When As2 Ba3 S8 in P-3m1, no. 164 is calculated with sX-LDA, the computed E_gap is 1.86 eV.

We ran BEEF-vdW on Al4 As1 P1 Sb2 in I-4, no. 82 and found that its computed E_gap is 1.37 eV.

When Br8 Li2 Na1 Np1 in P-1, no. 2 is calculated with HSE, the computed E_gap is 1.16 eV.

We ran HSE on As3 Ba2 Si1 in Cmce, no. 64 and found that its computed E_gap is 0.00 eV.

We ran HSE on a random solid solution of CuAl0.367Sc0.633O2 in P6_3/mmc, no. 194 and found that its computed E_gap is 3.58 eV.

We ran r2SCANh on Hg1 Te3 Zn2 in P1, no. 1 (uniaxially strained by +2.4% along [001]) and found that its computed E_gap is 0.82 eV.

When C1b MnNiSb is calculated with AM05, the computed E_gap is 0.00 eV. Measurements on it find a band gap of 0 eV (C1_b half-Heusler, metallic, no gap).

We ran r²SCAN on Cu2 Pb6 S7 in R-3, no. 148 and found that its computed E_gap is 1.03 eV.

When Cu3 S1 Se1 in R3, no. 146 is calculated with HSE, the computed E_gap is 0.00 eV.

When C2 O1 Ti6 in P4_2/mnm, no. 136 is calculated with HSEsol, the computed E_gap is 0.00 eV.

We ran HSE on Ga7Se10 in C2 and found that its computed E_gap is 1.89 eV.

We ran HSE on Bi3 Cu1 Ti2 in P-4m2, no. 115 and found that its computed E_gap is 0.00 eV.

When Ca2PdRh in Fm-3m (on the lattice of Ca2PdAu) is calculated with r²SCAN, the computed E_gap is 0.00 eV.

When Ba1 Nb2 O8 Ti1 in P-3m1, no. 164 (uniaxially strained by +1.5% along [11-20]) is calculated with rev-vdW-DF2, the computed E_gap is 2.84 eV.

We ran HSE on fluorite neptunium dioxide and found that its computed E_gap is 2.71 eV. In the lab, NpO2 (Fm-3m) shows a band gap of 2.85 eV (film, 295 K, optical absorption).

When C5H4Br2S4 in P21/c is calculated with HSE, the computed E_gap is 3.06 eV.

We ran HSE on As1 Cs1 K2 S4 in I-42m, no. 121 and found that its computed E_gap is 3.31 eV.

We ran DD-r2SCANH on double perovskite Ba2ScTaO6 in Fm-3m and found that its computed E_gap is 5.34 eV. As measured, it has a band gap of 4.66 eV (powder, diffuse reflectance).

We ran HSE on Ba4 Cu5 Fe1 O14 Y2 in Cmmm, no. 65 and found that its computed E_gap is 0.09 eV.

We ran GGA-PBEsol on Ni1 Si1 V1 (100) in Pnma, no. 62 (8.9 Å thick) and found that its computed E_gap is 0.00 eV.

We ran HSE on C16H10I2O2 in C2/c, no. 15 and found that its computed E_gap is 3.17 eV.

When Ag1 Li1 Se1 in Cmme, no. 67 (constrained to the LiAgS lattice) is calculated with B1WC, the computed E_gap is 2.32 eV.

When VO(SeO4) in C2/c is calculated with HSE, the computed E_gap is 2.57 eV.

When F6 Fr2 In1 K1 in Fm-3m, no. 225 is calculated with HSE, the computed E_gap is 7.55 eV.

We ran GAM on Bi2 Ge1 Hf6 in P-6, no. 174 (remark: doubtful: it relaxed to a cell whose proportions differ from the given one's by over 8%) and found that its computed E_gap is 0.00 eV.

When Ag1 Pd1 in Pm-3m, no. 221 is calculated with r²SCAN, the computed E_gap is 0.00 eV.

When Rb3TlI4 in I4/mmm is calculated with HSE, the computed E_gap is 3.81 eV.

We ran rev-vdW-DF2 on Pb4 S7 Sn3 in Imm2, no. 44 and found that its computed E_gap is 0.00 eV.

We ran HSE on ordered Mg0.75Zn0.25Br2 in R-3m, no. 166 and found that its computed E_gap is 4.53 eV.

When P2 Yb1 Zn2 in P-3m1, no. 164 is calculated with HSE, the computed E_gap is 0.75 eV.

We ran HSE on Au1 Pd2 Zn3 in P4/mmm, no. 123 ((001) in-plane biaxial strain of +1.5%, no out-of-plane cell relaxation) and found that its computed E_gap is 0.00 eV.

When Ni1 O6 Ru1 Y2 in P2_1/c, no. 14 is calculated with HSE, the computed E_gap is 1.83 eV.